Calculated properties

hexagonal rhenium diboride by revPBE -> shear modulus of a randomly oriented polycrystal 268 GPa, isotropic Young's modulus 634 GPa, isotropic Poisson ratio ν 0.181, C11 624 GPa, C12 153 GPa, C13 120 GPa; vs expt.: shear modulus = 273 GPa (hexagonal ReB2 type, 295 K, resonant ultrasound spectroscopy), Young's modulus = 661 GPa (hexagonal ReB2 type, 295 K, resonant ultrasound spectroscopy), Poisson's ratio = 0.21 (hexagonal ReB2 type, 295 K, resonant ultrasound spectroscopy), C11 = 674 GPa (hexagonal ReB2 type, 295 K, resonant ultrasound spectroscopy), C12 = 192 GPa (hexagonal ReB2 type, 295 K, resonant ultrasound spectroscopy), C13 = 185 GPa (295 K, resonant ultrasound spectroscopy)
L12 Rh₃Zr (Pm3̄m) by vdW-DF3-opt2 -> shear modulus of a randomly oriented polycrystal 120 GPa, isotropic Young's modulus 305 GPa, isotropic Poisson ratio ν 0.276, C11 339 GPa, C12 171 GPa, C13 171 GPa
CaCu5-type lanthanum pentanickel by vdW-DF3-opt2 -> shear modulus of a randomly oriented polycrystal 60.8 GPa, isotropic Young's modulus 160 GPa, isotropic Poisson ratio ν 0.317, C11 215 GPa, C12 116 GPa, C13 95.9 GPa; vs expt.: shear modulus = 59.2 GPa (ultrasound), Young's modulus = 162.8 GPa (0 K, resonant ultrasound), Poisson's ratio = 0.31 (ultrasound), C11 = 190 GPa (hexagonal), C12 = 96.9 GPa (hexagonal), C13 = 84.8 GPa (hexagonal)
skutterudite cobalt triantimonide by DFT-HSE06 -> shear modulus of a randomly oriented polycrystal 69.6 GPa, isotropic Young's modulus 167 GPa, isotropic Poisson ratio ν 0.203, C11 209 GPa, C12 36.7 GPa, C13 36.7 GPa; vs expt.: shear modulus = 57 GPa (skutterudite, 298 K, 95% dense), Young's modulus = 148 GPa (ultrasound and nanoindentation), Poisson's ratio = 0.22
orthorhombic samarium orthoaluminate by B3LYP -> shear modulus of a randomly oriented polycrystal 116 GPa, isotropic Young's modulus 289 GPa, isotropic Poisson ratio ν 0.244, C11 281 GPa, C12 116 GPa, C13 105 GPa; vs expt.: shear modulus = 123 GPa (perovskite, isotropic aggregate value)
rutile manganese difluoride (P4₂/mnm) by HSE06+D3 (remark: D3 may have made this false) -> shear modulus of a randomly oriented polycrystal 30.2 GPa, isotropic Young's modulus 82.1 GPa, isotropic Poisson ratio ν 0.358, C11 109 GPa, C12 89.7 GPa, C13 77.5 GPa; vs expt.: shear modulus = 30.8 GPa (rutile, 298 K, Hill average from single-crystal elastic constants, ultrasonic pulse), Poisson's ratio = 0.343 (rutile, 298 K, Hill average from single-crystal elastic constants, resonance), C11 = 102.4 GPa (rutile, single crystal, 300 K, ultrasonic velocity), C12 = 81.6 GPa (rutile, single crystal, ultrasonic light diffraction), C13 = 70.9 GPa (295 K, average of earlier room-temperature measurements)
gray tin (tin) by RPBE -> shear modulus of a randomly oriented polycrystal 20.1 GPa, isotropic Young's modulus 49.8 GPa, isotropic Poisson ratio ν 0.241, C11 51.1 GPa, C12 22.5 GPa, C13 22.5 GPa; vs expt.: C11 = 69 GPa (semiconducting form), C12 = 29.3 GPa (gray tin, 300 K); Sn (I41/amd): Young's modulus = 55 GPa (polycrystal, rolled), Poisson's ratio = 0.36; Sn (tetragonal, I41/amd): shear modulus = 18.4 GPa
C15 Fe₂Zr by vdW-DF-cx -> shear modulus of a randomly oriented polycrystal 72.8 GPa, isotropic Young's modulus 191 GPa, isotropic Poisson ratio ν 0.313, C11 246 GPa, C12 133 GPa, C13 133 GPa; vs expt.: shear modulus = 73.9 GPa (polycrystal, sound velocities), Young's modulus = 186 GPa (polycrystal, sound velocities), Poisson's ratio = 0.26 (polycrystal, derived from the sound-velocity E and G of Okada et al.)
dhcp La (P63/mmc) by BEEF-vdW -> shear modulus of a randomly oriented polycrystal 15.6 GPa, isotropic Young's modulus 38.8 GPa, isotropic Poisson ratio ν 0.247, C11 47.8 GPa, C12 18.5 GPa, C13 11.0 GPa; vs expt.: shear modulus = 14.9 GPa (dhcp), Young's modulus = 36.6 GPa (4-layer polytype, CRC handbook value), Poisson's ratio = 0.288 (derived from other measured elastic data)
pyrite-type platinum diarsenide by r²SCAN0 -> shear modulus of a randomly oriented polycrystal 116 GPa, isotropic Young's modulus 285 GPa, isotropic Poisson ratio ν 0.224, C11 380 GPa, C12 67.5 GPa, C13 67.5 GPa
delafossite CoPdO2 (R-3m) by optB86b-vdW -> shear modulus of a randomly oriented polycrystal 88.1 GPa, isotropic Young's modulus 233 GPa, isotropic Poisson ratio ν 0.322, C11 324 GPa, C12 128 GPa, C13 141 GPa
barium zinc fluoride (BaZnF₄) (Cmc2₁) by r²SCAN+rVV10 -> shear modulus of a randomly oriented polycrystal 28.7 GPa, isotropic Young's modulus 74.6 GPa, isotropic Poisson ratio ν 0.302, C11 145 GPa, C12 44.3 GPa, C13 68.1 GPa
D03 triiron silicide by BLYP -> shear modulus of a randomly oriented polycrystal 73.8 GPa, isotropic Young's modulus 196 GPa, isotropic Poisson ratio ν 0.331, C11 248 GPa, C12 166 GPa, C13 166 GPa; vs expt.: shear modulus = 88 GPa (experimental value quoted from Rausch and Kayser), Young's modulus = 203.07 GPa, C11 = 232 GPa (single crystal, 293 K, ultrasonic), C12 = 156 GPa (single crystal, 293 K, ultrasonic)
zinc-blende mercuric telluride by LAK -> shear modulus of a randomly oriented polycrystal 13.2 GPa, isotropic Young's modulus 35.1 GPa, isotropic Poisson ratio ν 0.327, C11 43.7 GPa, C12 28.9 GPa, C13 28.9 GPa; vs expt.: shear modulus = 14.6 GPa (290 K, Hill average from single-crystal stiffnesses), Young's modulus = 39.4 GPa (290 K, Hill average from single-crystal stiffnesses), Poisson's ratio = 0.344 (isotropic average of measured elastic constants), C11 = 53.61 GPa (single crystal, 298 K), C12 = 36.76 GPa (single crystal, 290 K, ultrasonic)
hcp gadolinium metal (P6₃/mmc) by DFT-PBE -> shear modulus of a randomly oriented polycrystal 22.4 GPa, isotropic Young's modulus 55.1 GPa, isotropic Poisson ratio ν 0.232, C11 67.6 GPa, C12 22.1 GPa, C13 14.8 GPa; vs expt.: shear modulus = 21.8 GPa (CRC handbook value), Young's modulus = 56.2 GPa (hcp, 293 K), Poisson's ratio = 0.259 (α (hcp)), C11 = 67.8 GPa (hexagonal, single crystal, 298 K), C12 = 25 GPa (α, hcp, single crystal, 298 K, adiabatic), C13 = 20.72 GPa (quoted from Palmer)
lithium strontium aluminum fluoride (LiSAF) by HSEsol -> shear modulus of a randomly oriented polycrystal 32.9 GPa, isotropic Young's modulus 84.7 GPa, isotropic Poisson ratio ν 0.287, C11 106 GPa, C12 40.0 GPa, C13 49.1 GPa; vs expt.: Young's modulus = 109 GPa (trigonal, 300 K)
beta-sodium tetrahydroborate (P4₂/nmc) by revTPSS -> shear modulus of a randomly oriented polycrystal 10.6 GPa, isotropic Young's modulus 26.9 GPa, isotropic Poisson ratio ν 0.266
lanthanum zirconate (La₂Zr₂O₇) (Fd3̄m) by BEEF-vdW -> shear modulus of a randomly oriented polycrystal 82.0 GPa, isotropic Young's modulus 209 GPa, isotropic Poisson ratio ν 0.272, C11 258 GPa, C12 99.7 GPa, C13 99.7 GPa; vs expt.: shear modulus = 94.2 GPa (pyrochlore, ceramic, 298 K, fully dense value, ultrasonic pulse-echo), Young's modulus = 236.2 GPa (polycrystal, 95.5% dense, pulse-echo), Poisson's ratio = 0.268 (pyrochlore, 298 K, ultrasonic pulse-echo)
alpha-beryllium hydride by r²SCAN+D3 -> shear modulus of a randomly oriented polycrystal 28.2 GPa, isotropic Young's modulus 64.2 GPa, isotropic Poisson ratio ν 0.138, C11 57.1 GPa, C12 3.2 GPa, C13 3.6 GPa